- CaSO4 (space group I-42m): a learned potential, harmonic, on a structure that the potential relaxed and DFT didn't MLIP-predicted lowest ω_opt(Γ) (< 0 if imaginary) 173 cm-1, MLIP highest zone-center phonon frequency without the non-analytical correction 1129 cm-1, lowest cell-doubling zone-boundary phonon frequency (MLIP, imaginary modes shown as negative) 77 cm-1, largest imaginary phonon frequency from a machine-learning potential (given as negative, 0 if none) 0 cm-1, highest phonon wavenumber calculated with a machine-learning force field 1239 cm-1, MLIP-predicted mean phonon wavenumber 502 cm-1; vs observed: CaSO4 (Cmcm): highest zone-centre phonon 1160 cm⁻¹ (Raman)